DFT results

Calculations on CuO₂F (C222₁, orthorhombic) with GGA-PBEsol yield a lattice constant b of 6.320 Å, a lattice constant c of 4.595 Å, a density of 4.574 g/cm³ and a mean distance to the nearest neighbour of 1.596 Å.
Calculations on C3H20Cl2N2O5Pt (P-1) (at 0.5 GPa) with r2SCAN+D3(BJ) (remark: doubtful: two programs disagree under rVV10) yield a lattice constant b of 7.522 Å. In the lab, C3H20Cl2N2O5Pt (P-1) shows a = 6.197, b = 8.163, c = 12.978 Å (single crystal, 150 K, single-crystal X-ray diffraction, on the paper's own axes).
Calculations on C₁₈H₁₀Te₄ (P1̄, triclinic) (external pressure of 4.5 GPa) with r2SCAN+D3(BJ) (remark: doubtful: two programs disagree under rVV10) yield a lattice constant b of 6.974 Å.
With r²SCAN, we obtain for Y3Co3Ge (Cmcm) (remark: doubtful: two programs disagree under PBEsol) a lattice constant b of 10.09 Å.
With rev-vdW-DF2, we obtain for AsFCl₂ (Cm, monoclinic) (remark: doubtful) a lattice constant b of 10.62 Å.